Computed values

ScRh6Ir (P4/mmm) by DFT (r2SCAN) → V_zz(Sc) -0.82 ×10²¹ V/m², quadrupole asymmetry parameter for scandium 0.00, magnitude of C_Q(Sc) 4.36 MHz, highest nuclear quadrupole resonance frequency of scandium 0.935 MHz
Sr2Pt4GaSn3 (P-4m2) by DFT (r2SCAN) → density of states at the Fermi level with spin-orbit coupling 0.52 per eV per atom
BaGa2GeS6 (P1) by hybrid DFT (HSE06) → calculated smallest valence-to-conduction band separation at the same k-point 3.93 eV, ρ 3.76 g cm⁻³, formation energy ΔE_cp relative to the most competing phases 9 meV atom⁻¹ [measured: BaGa2GeS6 (alloy, R3): band gap = 3.23 eV; BaGa2GeS6 (trigonal, R3): density = 3.89 g/cm³ (calculated from lattice parameters, X-ray)]
orthorhombic silver dicyanamide (AgC₂N₃) (No. 63), +2% uniaxial strain along [001] by DFT (PBEsol) (remark: doubtful) → hole conductivity effective mass (directional harmonic mean) 1.189 m_e
α-MoO3 (Pnma), electrons by r2SCAN+SOC → maximum PF/τ at 300 K 14 ×10¹⁰ W/(m K² s), maximum PF/τ at 600 K 32 ×10¹⁰ W/(m K² s), maximum PF/τ at 900 K 50 ×10¹⁰ W/(m K² s)
rhombohedral HfRu₈Si₇ (No. 146) by DFT (r2SCAN) → ρ 9.07 g cm⁻³, formation energy ΔE_cp relative to the most competing phases 95 meV atom⁻¹, cohesive energy E_c 6.20 eV atom⁻¹
NiAs-type magnesium telluride (No. 194), hole transport by r2SCAN+SOC (remark: The undoped crystal's own electrons and holes change the coefficient by 10 μV/K or more up to 10¹⁸ per cm³ at 900 K, and the second set's often at heavier doping and lower temperature too. Those values hang on the gap, and on giving electrons and holes the same relaxation time. r2SCAN usually makes a gap too narrow. HSE06 gives these bands a gap of 1.24 eV) → S (900 K, doping 1e+18 cm⁻³) 652 μV/K, S (900 K, doping 1e+19 cm⁻³) 466 μV/K, S (900 K, doping 1e+20 cm⁻³) 274 μV/K, S (900 K, doping 1e+21 cm⁻³) 116 μV/K
K4MgBr6 (R-3c), at 300 K by r2SCAN+rVV10 → lattice component of thermal conductivity (κ_l) 0.51 W m-1 K-1, κ_lat without phonon-isotope scattering 0.51 W m-1 K-1, polycrystalline lattice thermal conductivity (100 nm grain size) 0.46 W m-1 K-1, thermal diffusivity due to phonons 0.40 mm²/s, C_V/V 1.27 MJ/(m³ K), heat-capacity-weighted mean anharmonic linewidth relative to frequency (%) 6.7